DFT results

HSE06+D3 run on cinnabar (HgS) in P3_221, no. 154 finished: frequency of the highest optical mode at Γ calculated with the HSE06 hybrid functional, neglecting LO–TO splitting = 350 1/cm, HSE06 Raman efficiency of the most intense line above 50 cm⁻¹ = 6276.0 10⁻⁹ per cm and steradian, HSE06 area fraction of the strongest peak in the Raman spectrum = 69 %, HSE06-calculated total Raman efficiency S_tot for shifts above 50 cm⁻¹ without LO lines = 9113.6 10⁻⁹ per cm and steradian, position of the strongest Raman peak (HSE06) = 261 1/cm; vs lab value: highest zone-centre phonon = 342 cm⁻¹ (Raman and infrared spectroscopy)
HSE run on CsCuZrSe3 in Cmcm, no. 63 finished: frequency of the highest optical mode at Γ calculated with the HSE06 hybrid functional, neglecting LO–TO splitting = 235 1/cm, HSE06 Raman efficiency of the most intense line between 150 and 450 cm⁻¹ = 761.2 10⁻⁹ per cm and steradian, total Raman scattering efficiency in the 150–450 cm⁻¹ range (HSE06, LO modes excluded) = 1094.5 10⁻⁹ per cm and steradian, integrated intensity of the strongest Raman peak between 150 and 450 cm⁻¹ relative to the whole spectrum (HSE06) = 40 %, wavenumber of the most intense Raman band in the 150–450 cm⁻¹ region at the HSE06 level = 164 1/cm